Simulation summary

Crystal; Space group; System; Method; Remark; Result; measured
VW3P8; Cm; -; r²SCAN; -; bulk modulus 185 GPa; -
Ga2Ti5As; Amm2, #38; -; r²SCAN; -; "field gradient Vzz (As) 6.90 ×10²¹ V/m²; field gradient's asymmetry (As) 0.71; quadrupole coupling size (As) 51.9 MHz; highest NQR line (As) 28.0 MHz"; -
paraelectric SbSI; Pnma; -; optB86b-vdW; -; elastic constant C11 33.2 GPa; -
WO5Se; Cc, #9; negative charge carriers (e⁻); r2SCAN+SOC; -; "Seebeck coefficient at 900 K (doping 1e+18 per cm³) -817 μV/K; Seebeck coefficient at 900 K (doping 1e+19 per cm³) -618 μV/K; Seebeck coefficient at 900 K (doping 1e+20 per cm³) -419 μV/K; Seebeck coefficient at 900 K (doping 1e+21 per cm³) -216 μV/K"; -
Mo6Ti; R-3m, #166; -; r²SCAN; -; bulk modulus 248 GPa; -
SnCuRu; P4/nmm, #129; -; r²SCAN; -; lowest optical phonon at the zone centre (negative if imaginary) 72.86 cm⁻¹; -
gallium phosphide; -; cobalt hopping between interstitial positions, 1+ charge state, unpaired electrons: 2; r²SCAN; -; migration barrier (in all three dimensions) 0.59 eV; -
GaCo2La; R-3m, #166; -; r²SCAN; -; resistivity times mean free path along worst axis 27.0 ×10⁻¹⁶ Ω m²; -
GaScCa2S5; Cmc21, #36; p-type transport; r2SCAN+SOC; -; "Seebeck coefficient at 600 K (doping 1e+18 per cm³) 663 μV/K; Seebeck coefficient at 600 K (doping 1e+19 per cm³) 465 μV/K; Seebeck coefficient at 600 K (doping 1e+20 per cm³) 276 μV/K; Seebeck coefficient at 600 K (doping 1e+21 per cm³) 117 μV/K"; -
USbTe; P4/nmm; -; r2SCAN+rVV10; -; states at Fermi level with spin-orbit coupling 0.52 per eV per atom; -
Mn4Nb2Si5; Ibam, #72; double counting: fixed, kelvin: 600; PBEsol+DMFT at 600 K with a fixed double counting, paramagnetic; -; "paramagnet's gap by DMFT 0.0 eV; mass enhancement by DMFT 1.80; electronic heat capacity coefficient γ by DMFT, per formula unit 54.5 mJ/(mol K²); paramagnet's largest lasting local moment along one axis by DMFT 1.00 μB; largest instantaneous local moment along one axis by DMFT 2.14 μB"; -
Ti33.33O66.67 glass (at.%); -; Ge_Ti defect, site average; HSE; "this method failed its lab check; a learned potential made the glass; the carrier often lies away from the defect"; "transition level above valence band (+1/0) 1.13 eV; transition level below conduction band (+1/0) 3.11 eV; transition level above valence band (0/-1) 3.53 eV; transition level below conduction band (0/-1) 0.71 eV; transition level above valence band (-1/-2) 3.85 eV"; -
Ni4CaO8; R-3m, #166; uniaxial ε_[0001] = -1.5%, ε_⊥ = 0; PET-OMat-S (machine-learned potential); -; lowest optical phonon at the zone centre (negative if imaginary) 129.5 cm⁻¹; -
η-Sn4Au(130) slab; Ccce, #68; -; r²SCAN; -; surface energy 0.45 J/m²; -
Ga2InAg3Se6; I-4, #82; -; r2SCAN+rVV10; -; magnetic moment 0.00 μB per atom; -
B1 potassium hydride; -; -; GW (G0W0@r2SCAN); -; calculated band gap 6.30 eV; -
InMg2AgSe4(31-1) slab; Cm, #8; -; r²SCAN; -; surface energy 0.45 J/m²; -
LiFePO4; Pnma; -; DFT-LDA; -; "lattice constant a 10.044 Å; lattice constant b 5.868 Å; lattice constant c 4.615 Å"; a = 10.343, b = 6.018, c = 4.701 Å (olivine (triphylite), 300 K, Pnma setting, powder XRD, on the paper's own axes)
Cd7S4TeSe2; Cm; -; r²SCAN; -; volume 27.6 Å³ per atom; -
BaZn2Al5; Immm; -; GGA-PBEsol; -; volume 19.6 Å³ per atom; -
Be4NaAs3; P4/mmm, #123; -; r²SCAN; -; volume 16.4 Å³ per atom; -
Al2Cu2ZrY; P-6m2, #187; fixed YZrCu2Ga2 cell; GGA-PBEsol; -; lowest optical phonon at the zone centre (negative if imaginary) 87.69 cm⁻¹; -
Ag3Pd2Sr2; C2/m, #12; -; r²SCAN; -; "field gradient Vzz (Sr) 2.62 ×10²¹ V/m²; field gradient's asymmetry (Sr) 0.83; quadrupole coupling size (Sr) 19.3 MHz; highest NQR line (Sr) 3.03 MHz; field gradient Vzz (Pd) -10.3 ×10²¹ V/m²; field gradient's asymmetry (Pd) 0.76"; -
AgSbSe2F6; C2/c, #15; -; r²SCAN; -; volume 18.2 Å³ per atom; volume 18.30 Å³/atom (173 K, diffraction)
W3BaNaK3O12; Ia-3, #206; -; r²SCAN; -; formation energy -2.48 eV per atom; -
FeMnTaTi; P4mm, #99; -; r²SCAN; -; "interband ε2 (3 eV) 31; interband ε2 (5 eV) 17"; -
Fe10Al6B; P-31m; (10-10) surface; r²SCAN; -; work function 4.38 eV; -
Ni2FeRhO6; R3; -; r2SCAN+U; -; "shear modulus 85.2 GPa; Young's modulus 224 GPa; Poisson ratio 0.31; density 6.21 g/cm³; hydrostatic bulk modulus 201 GPa; universal anisotropy index 0.05"; -
CrMn15O32; C2/m, #12; -; r2SCAN+U; -; calculated band gap 0.89 eV; -
Bi12GeO20; I23; Sn on Bi's site, in the growth that favours it most; r2SCAN with HSE06 band edges; -; formation energy with Fermi level in mid gap 1.33 eV; -
MnAl; Pm-3m; Ti substituting for Mn, 1 in 16; HSE; -; "density of states within about 0.4 eV of the Fermi level 0.327 states/eV per atom; spin polarisation near the Fermi level -39.53 %; largest spin moment on one atom 3.967 μB"; -
Li2C2O2N8·4H2O; P-1, #2; -; r2SCAN+rVV10; -; "energy above hull 313 meV/atom; cohesive energy 4.17 eV/atom; density 1.85 g/cm³"; -